{"formula": "IrTaSi", "sg": "No. 62", "case": "n-type conduction", "xc": "HSE06 + spin-orbit coupling", "thermopower at room temperature for a doping level of 1e+18 cm⁻³ [μV K⁻¹]": -3, "thermopower at room temperature for a doping level of 1e+19 cm⁻³ [μV K⁻¹]": -3, "thermopower at room temperature for a doping level of 1e+20 cm⁻³ [μV K⁻¹]": -3, "thermopower at room temperature for a doping level of 1e+21 cm⁻³ [μV K⁻¹]": -6}
{"formula": "ZrAl2Si2", "sg": "P-3m1", "xc": "r2SCAN meta-GGA", "D(E) averaged from about 0.2 eV below to about 0.2 eV above E_F [states/eV per atom]": 0.236, "orientationally averaged unscreened plasma frequency [eV]": 3.204, "Drude plasma frequency for light polarized in the basal plane [eV]": 3.760, "bare c-axis plasma frequency ω_p,c [eV]": 1.588, "orientationally averaged ρλ figure of merit [10⁻¹⁶ Ω m²]": 32.39, "basal-plane ρλ [10⁻¹⁶ Ω m²]": 23.76}
{"formula": "Ti2Ni3", "sg": "Cmcm", "case": "(001) surface, 6.4 Å film", "xc": "r2SCAN meta-GGA", "mean NN distance [Å]": 2.405, "geometric slab thickness excluding atomic radii [Å]": 4.356, "minimum interatomic distance [Å]": 2.349}
{"formula": "R-3c LaCuO3(10-14) on Fd-3m La2Zr2O7(110)", "xc": "r2SCAN+rVV10 with HSE06 band edges", "remark": "this method failed a lab check: a barrier's change between two metals on one substrate", "Schottky barrier to the conduction band [eV]": 4.29, "Schottky barrier to the valence band [eV]": 1.26}
{"formula": "WTa4S8", "sg": "No. 194", "xc": "r2SCAN meta-GGA", "density of states at the Fermi level with spin-orbit coupling [per eV per atom]": 0.10, "cohesive energy with SOC [eV/atom]": 5.82}
{"formula": "PdRhCoNb", "sg": "No. 47", "xc": "r2SCAN meta-GGA", "mean atoms-in-molecules (AIM) charge on Nb [e]": 1.39, "mean atoms-in-molecules (AIM) charge on Co [e]": -0.01, "mean atoms-in-molecules (AIM) charge on Rh [e]": -0.70, "mean atoms-in-molecules (AIM) charge on Pd [e]": -0.68}
{"formula": "Mg4Ca8Sr", "sg": "No. 12", "case": "point defect Hf_Ca (14-fold site), 1 of 16 replaced", "xc": "PET-MAD-S 1.6 (machine-learned potential)", "ΔE_sub [eV]": 2.1}
{"formula": "CaU2Si2O10(OH)2·5H2O", "sg": "P21", "xc": "r2SCAN meta-GGA", "energy spacing of the two uppermost valence bands [eV]": 0.06}
{"formula": "amorphous Sb24S50Te26", "xc": "r2SCAN+rVV10", "remark": "a learned potential made the glass", "specific heat capacity in the harmonic approximation at 100 K [J/g·K]": 0.214, "specific heat capacity in the harmonic approximation at 150 K [J/g·K]": 0.256, "specific heat capacity in the harmonic approximation at 200 K [J/g·K]": 0.278, "specific heat capacity in the harmonic approximation at 250 K [J/g·K]": 0.291, "specific heat capacity in the harmonic approximation at room temperature [J/g·K]": 0.298, "specific heat capacity in the harmonic approximation at 400 K [J/g·K]": 0.307}
{"formula": "Tm3Co4Ge13", "sg": "Pm-3n", "xc": "r2SCAN meta-GGA", "cell volume per atom [A^3/atom]": 16}
{"formula": "ScTi2Mo", "sg": "P4/mmm", "xc": "r2SCAN meta-GGA", "free-carrier plasma energy without interband screening [eV]": 3.62, "minimum principal-axis bare plasma energy ħω_p,min [eV]": 3.18, "lowest plasmon energy [eV]": 14.30, "solar energy absorption of an opaque layer [%]": 44, "T_lum (film thickness 10 nm) [%]": 19, "width of the hyperbolic frequency range [eV]": 0.00}
{"formula": "ordered MgSn0.5Ge0.5N2", "sg": "No. 31", "case": "point defect V_Sn", "xc": "HSE06 hybrid DFT", "remark": "further charges may be stable", "donor level (0/+) above E_v [eV]": 1.96, "donor level (0/+) below E_c [eV]": 0.77, "transition level (2-/0) above E_v [eV]": 2.30, "transition level (2-/0) below E_c [eV]": 0.43}
{"formula": "Ru3Fe", "sg": "No. 12", "xc": "DFT (PBEsol)", "remark": "not the ground state", "VRH Poisson's ratio": 0.218, "longitudinal wave velocity of the polycrystalline aggregate [km/s]": 6.509, "transverse wave speed c_T in a polycrystalline solid [km/s]": 3.910, "Debye temperature from elastic wave velocities [K]": 551.4}
{"formula": "Pt4Co3Mo2", "sg": "No. 12", "xc": "DFT (PBEsol)", "mass density [g cm⁻³]": 15.76, "mean NN distance [Å]": 2.565, "cell length a [Å]": 8.583, "lattice constant b [Å]": 3.765, "cell length c [Å]": 7.958, "angle β between the conventional lattice vectors a and c [deg]": 109.6}
{"formula": "ThBa2I8", "sg": "No. 12", "xc": "r2SCAN+rVV10", "V_zz(Ba) [×10²¹ V/m²]": -3.92, "η of the EFG at Ba": 0.99, "magnitude of e²qQ/h at the Ba site [MHz]": 22.4, "highest Ba NQR frequency [MHz]": 12.9, "V_zz(Th) [×10²¹ V/m²]": -16.2, "η of the EFG at Th": 0.04}
{"formula": "TbHS", "sg": "P-6m2", "xc": "r2SCAN meta-GGA", "energy spacing of the two uppermost valence bands [eV]": 1.30}
{"formula": "Sn3CuPd12", "sg": "No. 123", "xc": "r2SCAN meta-GGA", "calculated E_g [eV]": 0.0}
{"formula": "InAgYLa", "sg": "No. 216", "xc": "r2SCAN meta-GGA", "plasma energy [eV]": 2.10, "v_F,rms [×10⁵ m/s]": 2.35, "bulk resistivity × electron mean free path [×10⁻¹⁶ Ω m²]": 31.2}
{"formula": "Ga4Nb2Zr", "sg": "No. 139", "xc": "r2SCAN meta-GGA", "Ga 4p PDOS per atom integrated over occupied states": 2.2, "mean energy of the filled gallium 4p states measured from the Fermi level [eV]": -3.42}
{"formula": "junction between InAlSb (In fraction 0.625) and In0.9375Al0.0625As0.1875Sb0.8125 on a (001) InSb substrate", "xc": "HSE06 + spin-orbit coupling", "remark": "a layer has next to no gap", "E_c(In0.9375Al0.0625As0.1875Sb0.8125) - E_c(In0.625Al0.375Sb) [eV]": -0.547, "E_v(In0.625Al0.375Sb) - E_v(In0.9375Al0.0625As0.1875Sb0.8125) [eV]": -0.051, "calculated band gap E_g of In0.625Al0.375Sb [eV]": 0.528, "calculated band gap E_g of In0.9375Al0.0625As0.1875Sb0.8125 [eV]": -0.070}
{"formula": "ZrCuRbS3", "sg": "No. 63", "xc": "HSE06 hybrid DFT", "calculated smallest valence-to-conduction band separation at the same k-point [eV]": 1.50, "bandgap calculated with spin–orbit coupling (SOC) [eV]": 1.49, "experiment": "band gap = 1.44 eV (diffuse reflectance)"}
{"formula": "ordered Zr0.5Ti0.5TaN2", "sg": "No. 25", "xc": "r2SCAN meta-GGA", "cell volume per atom [A^3/atom]": 11}
{"formula": "Ba2Sr(AsO4)2", "sg": "R-3m", "xc": "HSE06 hybrid DFT", "calculated smallest valence-to-conduction band separation at the same k-point [eV]": 6.45, "bandgap calculated with spin–orbit coupling (SOC) [eV]": 6.25}
{"formula": "Er2PrCs3Te6", "sg": "No. 12", "xc": "r2SCAN+rVV10", "remark": "4f levels left out", "E_hull [meV atom⁻¹]": 4, "mass density [g cm⁻³]": 5.78, "ΔE_f with SOC [eV/atom]": -1.639}